| Element | First ionization potential (kJ/mol) |
|---|---|
| actinium | 519 |
| thorium | 609 |
| uranium | 598 |
| neptunium | 605 |